First-principles data

ZnRh2O4 spinel; evGW0; theoretical band gap: 2.56 eV; vs experiment: band gap = 2.1 eV (normal spinel, approximate value, ligand-field gap)
ScNi2B2C (I4/mmm, #139); r2SCAN; optical reflectivity R at 450 nm: 46 %; optical reflectivity R at 550 nm: 49 %; optical reflectivity R at 633 nm: 53 %; optical reflectivity R at 650 nm: 54 %
NaCrSi2O6 pyroxene, T = 600 K; r2SCAN+U; phonon thermal conductivity in the a direction inside one 100 nm grain: 3.2 W/(m·K); single-grain lattice thermal conductivity κ_l (b axis, 100 nm grain): 3.1 W/(m·K); lattice thermal conductivity along the c axis within a single 100 nm grain: 5.4 W/(m·K)
BaPd6Sn4 (P-6m2, #187); r2SCAN; mean Bader charge on barium atoms: 1.25 e; mean Bader charge on palladium atoms: -0.49 e; mean Bader charge on tin atoms: 0.41 e
Ca3LaRhO6 (R-3c, #167); r2SCAN; compression modulus: 120 GPa
SrLa3Te4 (Cmmm, #65); r2SCAN+rVV10; V/N: 34.3 Å³ per atom
CaPtSi (Pnma, #62), (100) slab, a half-occupied layer of Ca termination above a half-occupied layer of Ca and Si; r2SCAN; isotropic part of the surface stress tensor (positive for tension): 2.1 N/m
BaTeS2 (Imm2, #44); r2SCAN+rVV10; S 3p-band center vs. VBM (occupied states): -2.81 eV
TaSe4 (P4/mcc); r2SCAN; average Bader volume of Ta: 13.0 Å3; average Bader volume of Se: 25.3 Å3
C36H24Cl4N2O8 (P-1); r2SCAN+rVV10; principal EFG component V_zz at the N site: 2.53 ×10²¹ V/m²; quadrupole asymmetry parameter for nitrogen: 0.75; magnitude of the N quadrupole coupling constant: 1.25 MHz; highest ν_NQR(N): 1.17 MHz
4H-SiC (P63mc), Be on Si's site next to S on C's site; r2SCAN; pair binding energy (positive = bound) for (Be_Si–S_C)⁺¹ formed from Be_Si⁻¹ + S_C⁺²: 2.24 eV; pair binding energy (positive = bound) for (Be_Si–S_C)⁰ formed from Be_Si⁻² + S_C⁺²: 3.23 eV
KFe2As2 (I4/mmm, #139); r2SCAN; band-gap shift per unit pressure: -50.0 meV/GPa; theoretical dE_g/d ln V: 1.76 eV; theoretical direct-gap volume deformation potential a_V: 1.27 eV; log-log slope of magnetic moment versus volume: 0.37; bulk modulus: 35.2 GPa; vs experiment: bulk modulus = 40 GPa (tetragonal ThCr2Si2-type, powder, 300 K, high-pressure synchrotron XRD)
CaAl2SiO6 (Cc, #9), Ce_Ca; r2SCAN with HSE06 band edges (remark: further charges may be stable); free-to-bound emission linewidth at 300 K (electron capture in charge state +2): 0.67 eV
CePtH (Cmcm, #63); r2SCAN; formation energy per atom: -0.90 eV atom⁻¹
cubic Ir (100)/cubic Si (100) stack; r2SCAN+rVV10 with HSE06 band edges (remark: this method failed a lab check: a barrier's change between two metals on one substrate); electron barrier height: 0.449 eV; hole barrier height: 0.667 eV; vs experiment: Ir on Si: Schottky barrier for electrons = 0.914 eV (single crystal, (100) face, n-type Si, polycrystalline randomly oriented Ir, current-voltage), Schottky barrier for holes = 0.25 eV ((001) face, laterally homogeneous, image-force corrected, I/V)
CsH3P2O7·H2O (P-1, #2); r2SCAN; elastic constant C45: 0.5 GPa; elastic constant C46: -1.1 GPa; elastic constant C56: -1.0 GPa
melt-quenched amorphous Ga0.63Zn0.32Sn0.05O1.36; r2SCAN+rVV10 (remark: a learned potential made the glass); minimum thermal conductivity κ_min at 300 K from the Cahill model: 0.98 W/(m·K); glass-limit thermal conductivity from Cahill's formula for T ≫ Θ_D: 1.1 W/(m·K); longitudinal acoustic (LA) sound velocity v_LA: 5.17 km/s; transverse sound speed c_T: 2.70 km/s
Cu2As2O7 (Fdd2, #43), double counting: following, kelvin: 600; r2SCAN+DMFT at 600 K, paramagnetic; band gap of the paramagnetic state from DMFT: 4.0 eV; maximum persistent local moment μ_loc (one Cartesian component, paramagnetic DMFT): 0.89 Bohr magnetons; largest instantaneous local magnetic moment along one axis from DMFT: 0.95 Bohr magnetons
Na4Pd3PaO8 (C2/m); HSE06; max abs(m) in O atomic spheres: 0.27 Bohr magnetons; max abs(m) in Pd atomic spheres: 0.19 Bohr magnetons
WMoO6 (Amm2); r2SCAN (remark: signs depend on the cell's orientation); electronic contribution to the Pockels coefficient r33: 0.00 pm/V; electronic contribution to the Pockels coefficient r51: 0.18 pm/V; electronic contribution to the Pockels coefficient r23: -0.05 pm/V; electronic contribution to the Pockels coefficient r42: -0.06 pm/V; electronic contribution to the Pockels coefficient r13: 0.12 pm/V
BeZnTe2 (P-4m2); WC; V/N: 24.8 Å³ per atom
Cu2CdIn2Se5 (Cm, #8); HSE06 + SOC; maximum hole effective mass over all directions: 17 m0; density of states effective mass of holes: 0.93 m0; effective DOS N_v (T = 300 K): 2.3e+19 cm⁻³
SrPt2GeSb (P2_1/m, #11); r2SCAN; mean Bader charge on strontium atoms: 1.44 e; mean Bader charge on platinum atoms: -1.03 e; mean Bader charge on germanium atoms: 0.29 e; mean Bader charge on antimony atoms: 0.34 e
Ti2TcO6 (Pbcn); r2SCAN; ρ: 5.10 g cm⁻³; cohesive energy (E_coh): 6.37 eV atom⁻¹
CaZnSi (P63/mmc); PET-OMAD-S (machine-learned potential); V/N: 20.4 Å³ per atom
Sr3SnO4 (Pa-3); r2SCAN; V/N: 17.2 Å³ per atom
MgWIr2 (P4/mmm); r2SCAN; compression modulus: 210 GPa
P-43m Cu3NbSe4(110) on F-43m InP(110); r2SCAN+rVV10 with HSE06 band edges; ΔE_v (film relative to the substrate): 0.129 eV; ΔE_c (film relative to the substrate): 0.896 eV
Be4Te3Se (P-4m2, #115); r2SCAN; refractive index for light polarized perpendicular to the c axis: 2.568; index of refraction for c-polarized light: 2.569
Ba6Re2ON6 (R-3, #148); r2SCAN; theoretical band gap: 0.00 eV
Ge3Si3C2 (Pmm2, #25), external pressure of 4.5 GPa; PBEsol; lowest optical-branch frequency at the BZ center (negative for an imaginary mode): 74.64 cm⁻¹
SrCa4Al5Sn (P-6m2, #187), 119Sn Mössbauer resonance; r2SCAN; δ(Sn) relative to CaSnO3 or SnO2: 2.01 mm/s; quadrupole splitting ΔE_Q of Sn: -0.67 mm/s; principal EFG component V_zz at the Sn site: 8.04 ×10²¹ V/m²; quadrupole asymmetry parameter for tin: 0.00